Simulation summary

Task: estimate the PBEsol+DMFT result for HfTi2Al4 intermetallic [I4/mmm, No. 139].
Answer: linear specific heat coefficient γ 14.021 mJ/(mol K²)

Task: estimate the PBEsol+DMFT result for titanium tantalum antimonide (TiTaSb) [I4/mmm, No. 139].
Answer: linear specific heat coefficient γ 4.983 mJ/(mol K²)

Q: What does r2SCAN+rVV10 give for palladium telluride (PdTe2) [C2/m, No. 12]?
A: The E_above_hull is 36 meV/atom, the cohesive energy of the solid is 3.46 eV per atom, the electronic DOS g(EF) is 0.47 per eV per atom, the γ_bare is 3.33 mJ/(mol K²), the mass per unit volume is 7.96 g cm⁻³ and the energy of formation including the spin-orbit interaction is -0.308 eV per atom.
Experimentally, PdTe2 (Cd(OH)2 (C6) type, P-3m1) has a density of 8.3 g/cm³ (single crystal, X-ray density). Experimentally, PdTe2 (P-3m1) has a formation enthalpy of -75.75 kJ/mol (298.15 K, solution calorimetry). Experimentally, PdTe2 (P-3m1) has a Sommerfeld coefficient of 6 mJ/(mol K²) (from 0.4 to 3 K, from the normal state's heat capacity, on a single crystal).

Q: What does r2SCAN+rVV10 give for melt-quenched amorphous GeSbSe (atomic ratio Ge:Sb:Se = 5:48:47) (remark: a learned potential made the glass)?
A: The phonon contribution to the entropy at 300 K is 5.42 k_B per atom and the E_ZPE is 21.6 meV/atom.

Q: What does DFT (r2SCAN) give for Nb3VB7 [Cmcm]?
A: The E_above_hull is 31 meV/atom, the cohesive energy of the solid is 6.88 eV per atom, the electronic DOS g(EF) is 0.24 per eV per atom, the γ_bare is 6.3 mJ/(mol K²) and the mass per unit volume is 6.56 g cm⁻³.

Task: estimate the DFT (r2SCAN) result for barium yttrium rhenium oxide (Ba3Y2ReO9) [P-3m1, No. 164].
Answer: E_above_hull 6 meV/atom, cohesive energy of the solid 6.23 eV per atom, electronic DOS g(EF) 0.14 per eV per atom, γ_bare 4.8 mJ/(mol K²), mass per unit volume 6.60 g cm⁻³ and energy of formation including the spin-orbit interaction -3.065 eV per atom

Q: What does r2SCAN+rVV10 give for ordered Cs0.5Li0.5Cl [P4/nmm, No. 129]?
A: The constant-volume heat capacity at 50 K is 20.4 J/(mol K), the constant-volume heat capacity at 100 K is 34.6 J/(mol K), the constant-volume heat capacity at 200 K is 44.2 J/(mol K), the constant-volume heat capacity at 298 K is 47.2 J/(mol K), the constant-volume heat capacity at 600 K is 49.2 J/(mol K) and the constant-volume heat capacity at 1000 K is 49.6 J/(mol K).

Task: estimate the DFT (r2SCAN) result for Y3Ru2Hg intermetallic [P4/mmm, No. 123].
Answer: E_above_hull 0.0 meV/atom, cohesive energy of the solid 4.68 eV per atom, electronic DOS g(EF) 0.58 per eV per atom, γ_bare 8.16 mJ/(mol K²), mass per unit volume 8.60 g cm⁻³ and energy of formation including the spin-orbit interaction -0.470 eV per atom

Q: What does DFT (r2SCAN) give for CuZnCr4S8 [F-43m]?
A: The vibrational entropy S_vib at T = 50 K is 20 J/(mol K), the vibrational entropy S_vib at T = 100 K is 87 J/(mol K), the vibrational entropy S_vib at T = 200 K is 235 J/(mol K), the vibrational entropy S_vib at T = 298 K is 353 J/(mol K), the vibrational entropy S_vib at T = 600 K is 581 J/(mol K) and the vibrational entropy S_vib at T = 1000 K is 756 J/(mol K).

Task: estimate the DFT (r2SCAN) result for ScZr4In intermetallic [Cmmm, No. 65].
Answer: E_above_hull 35 meV/atom, cohesive energy of the solid 5.05 eV per atom, electronic DOS g(EF) 0.97 per eV per atom, γ_bare 13.80 mJ/(mol K²) and mass per unit volume 6.31 g cm⁻³

Task: estimate the DFT (r2SCAN) result for Sc6Co5Al intermetallic [Immm, No. 71].
Answer: E_above_hull 26 meV/atom, cohesive energy of the solid 4.60 eV per atom, electronic DOS g(EF) 0.56 per eV per atom, γ_bare 15.7 mJ/(mol K²) and mass per unit volume 4.98 g cm⁻³

Task: estimate the DFT (r2SCAN) result for Cu10Sn3 with 4 of 20 Cu atoms replaced by Co and 1 of 6 Sn atoms by Bi (remark: it fails the test of stability).
Answer: volume change on formation from the elements -9.53 %, energy of formation ΔEf 0.0939 eV/atom and ΔE vs. competing phases 0.1138 eV/atom

Task: estimate the r2SCAN, quasi-harmonic to first order, at constant pressure, with the electrons' part, if any result for rhenium nitride (ReN2) [P21/c, No. 14].
Answer: r2SCAN isobaric heat capacity at 300 K 45.9 J/(mol K)

Task: estimate the PBEsol+DMFT result for palladium tin phosphide (PdSn3P4) [Amm2, No. 38].
Answer: linear specific heat coefficient γ 4.768 mJ/(mol K²)

Q: What does DFT (r2SCAN) give for La2Mn2Co15 [R-3m]?
A: The E_above_hull is 40 meV/atom, the cohesive energy of the solid is 4.51 eV per atom, the electronic DOS g(EF) is 0.59 per eV per atom, the γ_bare is 26.4 mJ/(mol K²) and the mass per unit volume is 8.27 g cm⁻³.

Q: What does r2SCAN+rVV10 give for ScSbSe3 [R3m, No. 160]?
A: The vibrational entropy S_vib at T = 50 K is 25.5 J/(mol K), the vibrational entropy S_vib at T = 100 K is 73.0 J/(mol K), the vibrational entropy S_vib at T = 200 K is 144.5 J/(mol K), the vibrational entropy S_vib at T = 298 K is 191.0 J/(mol K), the vibrational entropy S_vib at T = 600 K is 276.5 J/(mol K) and the vibrational entropy S_vib at T = 1000 K is 339.5 J/(mol K).

Task: estimate the DFT (r2SCAN) result for amorphous W70Si19Ti11 (remark: a learned potential made the glass; some cells are partly ordered).
Answer: phonon contribution to the entropy at 300 K 3.98 k_B per atom and E_ZPE 34.1 meV/atom

Q: What does r2SCAN+rVV10 give for cesium protactinium plutonium telluride (Cs3PaPu2Te6) [C2/m, No. 12]?
A: The E_above_hull is 0.0 meV/atom, the cohesive energy of the solid is 4.03 eV per atom, the electronic DOS g(EF) is 0.89 per eV per atom, the γ_bare is 25.1 mJ/(mol K²), the mass per unit volume is 6.37 g cm⁻³ and the energy of formation including the spin-orbit interaction is -1.359 eV per atom.

Q: What does DFT (r2SCAN) give for La3Al4Ge6 [P-3m1]?
A: The E_above_hull is 3 meV/atom, the cohesive energy of the solid is 4.40 eV per atom, the electronic DOS g(EF) is 0.36 per eV per atom, the γ_bare is 11.2 mJ/(mol K²) and the mass per unit volume is 5.37 g cm⁻³.

Task: estimate the r2SCAN+rVV10 result for nickel palladium antimonide (NiPd3Sb12) [R-3, No. 148].
Answer: E_above_hull 33 meV/atom, cohesive energy of the solid 3.44 eV per atom, electronic DOS g(EF) 0.56 per eV per atom, γ_bare 21.0 mJ/(mol K²), mass per unit volume 7.40 g cm⁻³ and energy of formation including the spin-orbit interaction -0.200 eV per atom

Q: What does DFT (r2SCAN) give for vanadium iridium germanide (VIrGe) [F-43m, No. 216]?
A: The constant-volume heat capacity at 50 K is 14.1 J/(mol K), the constant-volume heat capacity at 100 K is 39.6 J/(mol K), the constant-volume heat capacity at 200 K is 62.1 J/(mol K), the constant-volume heat capacity at 298 K is 68.7 J/(mol K), the constant-volume heat capacity at 600 K is 73.2 J/(mol K) and the constant-volume heat capacity at 1000 K is 74.1 J/(mol K).

Q: What does PBEsol+DMFT give for Nb3CuAu2Zn6 intermetallic [Cmmm, No. 65]?
A: The linear specific heat coefficient γ is 12.35 mJ/(mol K²).

Task: estimate the PBEsol+DMFT result for Y2FeCo3 [P63/mmc].
Answer: linear specific heat coefficient γ 41.850 mJ/(mol K²)

Q: What does r2SCAN+U give for Ag3MnCl6 [P21/c]?
A: The E_above_hull is 29 meV/atom, the electronic DOS g(EF) is 0.27 per eV per atom, the γ_bare is 6.4 mJ/(mol K²) and the mass per unit volume is 4.46 g cm⁻³.